formula; space group; system; method; remark; result; experimental value
monazite-type NdAsO4; -; -; r2SCAN meta-GGA; -; "nearest neighbours (As–O) 1.68 Å; nearest neighbours (Nd–O) 2.44 Å"; -
amorphous silicon-nitrogen-oxygen (40 at.% Si, 40 at.% N and 20 at.% O); -; vacant nitrogen site (Va_{N}), site average at EF = Ev, μ from the N2 molecule; r2SCAN meta-GGA; "the same calculation in HSE06 failed its lab check in oxides; a learned potential made the glass; a lower structure may be missing"; "formation energy (charge +1) 1.86 eV; formation energy (charge 0) 3.82 eV; formation energy (charge -1) 6.28 eV"; -
KNaSe5; Cm; -; r²SCAN+rVV10; -; "energy above hull 26 meV/atom; cohesive energy 2.84 eV/atom; density 4.07 g/cm³"; -
FeCo4Mn; P3m1; -; SevenNet-l3i5 (machine-learned potential); -; volume 10.5 Å³ per atom; -
Ta4Pd3Te16; C2/m; -; r²SCAN+rVV10; -; volume 27.2 Å³ per atom; volume 26.26 Å³/atom (diffraction)
AgBO2; C2/m; -; HSE06 hybrid DFT; -; "electronic permittivity 3.25; refractive index 1.80; birefringence 0.077; reflectance below the gap 0.082; electronic polarisability 5.02 Å³ per formula unit"; -
YRhPdAu; Pmmm; -; r2SCAN meta-GGA; -; computed band gap 0.00 eV; -
WAl12; Im-3; neutral W vacancy, W-rich; r2SCAN meta-GGA; -; formation energy 2.10 eV; -
CoPdS2; P-6m2; -; OFR2; -; computed band gap 0.00 eV; -
ScTi2Mn9; R-3m; -; r2SCAN meta-GGA; -; "mean Bader basin volume (Sc) 12.1 Å³; mean Bader basin volume (Ti) 12.1 Å³; mean Bader basin volume (Mn) 16.0 Å³"; -
Sr2Mn2P2N; C2/m; -; r2SCAN meta-GGA; -; states at the Fermi level 0.21 per eV per atom; -
ZnNi2IrO6; R3; -; r²SCAN+U; -; "nearest neighbours (Ir–O) 1.92 Å; nearest neighbours (Zn–O) 1.97 Å; nearest neighbours (Ni–O) 2.00 Å"; -
ZrPt3B; Pm-3m; -; GAM; -; volume 15.4 Å³ per atom; -
CuWO3F2; P2_1/m; -; r2SCAN meta-GGA; -; bulk modulus 82 GPa; -
Al2SiO5; Imm2; temperature: 300; HSE06 hybrid DFT; -; "lattice thermal conductivity in its best direction at 300 K by the Boltzmann equation in HSE06 80.33 W/(m K); mean lattice thermal conductivity with one isotope of each element at 300 K by the Boltzmann equation in HSE06 46.27 W/(m K); share of the heat-carrying phonons' scattering that is by four-phonon collisions at 300 K by the Boltzmann equation in HSE06 2.6 %; free path beyond which half of the heat is carried at 300 K by the Boltzmann equation in HSE06 69.8 nm; lattice thermal conductivity along a at 300 K by the Boltzmann equation in HSE06 80.33 W/(m K); lattice thermal conductivity along b at 300 K by the Boltzmann equation in HSE06 31.09 W/(m K)"; Al2SiO5 (Pnma): thermal conductivity 10.8 W/(m K) (polycrystal, 97% dense, 308 K, steady-state)
BaNi(SeO4)2; R-3; -; r²SCAN+U; -; net magnetic moment 0.17 μB per atom; -
BaIn(BF4)F2; P1; holes in the valence band; HSE06 + spin-orbit coupling; -; "Seebeck coefficient at 900 K (doping 1e+18 per cm³) 803 μV/K; Seebeck coefficient at 900 K (doping 1e+19 per cm³) 605 μV/K; Seebeck coefficient at 900 K (doping 1e+20 per cm³) 406 μV/K; Seebeck coefficient at 900 K (doping 1e+21 per cm³) 208 μV/K"; -
Rb2AgTaSe4; Fddd; -; r²SCAN+rVV10; -; "electrons per atom (filled shells, Rb 4p) 6.0; band centre from the valence band top (filled shells, Rb 4p) -10.59 eV; electrons per atom (filled shells, Ag 4d) 9.8; band centre from the valence band top (filled shells, Ag 4d) -3.59 eV; electrons per atom (filled shells, Ta 5d) 3.8; electrons per atom (filled shells, Se 4p) 4.7"; -
NpCoBeP2; I-4m2; -; r2SCAN meta-GGA; -; "interband ε2 (0.5 eV) 36; interband ε2 (0.75 eV) 26; interband ε2 (1 eV) 28; interband ε2 (1.25 eV) 29; interband ε2 (1.5 eV) 26; interband ε2 (2 eV) 17"; -
Sc2CF2; R-3m; -; r²SCAN+rVV10; -; "bulk over shear modulus 1.56; longitudinal sound speed 5.75 km/s; transverse sound speed 3.38 km/s; mean sound speed 3.74 km/s; Debye temperature 474 K; minimum lattice thermal conductivity 1.3 W/(m K)"; -
La4GaNTe; Cmcm; -; r²SCAN+rVV10; -; "magnetisation 0.034 T; spin polarisation at Fermi level 1 %"; -
perovskite-type CuTa2O6; Pmmm; -; r²SCAN+U; -; volume 11.8 Å³ per atom; -
Ga2Al5N7; C2/m; -; PET-MAD-S 1.6+D3(BJ) (machine-learned potential); -; bulk modulus 259 GPa; -
LaYNiCu; F-43m; (110) surface plane, slab thickness = 9.8 Å; DFT (PBEsol); -; density of states within about 0.2 eV of the Fermi level 0.875 states/eV per atom; -
Y5ScZn6; Cmmm; -; r2SCAN meta-GGA; -; "absorption of a small sphere in water (400 to 700 nm) 16 μm²/μm³; absorption of a small sphere in water (700 to 1350 nm) 6.6 μm²/μm³"; -
NbZn3Ga3; R-3m; (10-11) surface; r2SCAN meta-GGA; -; surface energy 1.19 J/m²; -
Tl3LaBr6; P2_1/c; -; r²SCAN+rVV10; -; "nearest neighbours (La–Br) 2.93 Å; nearest neighbours (Tl–Br) 3.22 Å"; -
Y3In3HfSe8; R-3m; -; r²SCAN+rVV10; -; "mean phonon frequency (Y) 143 cm-1; mean phonon frequency (In) 54 cm-1; mean phonon frequency (Hf) 103 cm-1; mean phonon frequency (Se) 133 cm-1"; -
Ba2HfO2S2; I4/mmm; -; r2SCAN meta-GGA; -; "highest phonon frequency 632 cm-1; highest longitudinal phonon frequency at gamma 453 cm-1; mean phonon frequency 211 cm-1; Debye temperature of the mean phonon frequency 405 K; widest phonon gap 0 cm-1; zero point energy 39.2 meV/atom"; -
Sr5Cu4; P6_3/mcm; -; r2SCAN meta-GGA; -; "interband ε2 (3 eV) 5.6; interband ε2 (5 eV) 2.2"; -
HfTi3Mo2Pt2; I4mm; -; r2SCAN meta-GGA; -; lowest optical phonon at the zone centre (negative if imaginary) 68.96 cm⁻¹; -
Ca2PdCu; P2_1/m; -; r2SCAN meta-GGA; -; "nearest neighbours (Pd–Cu) 2.56 Å; nearest neighbours (Ca–Cu) 3.01 Å"; -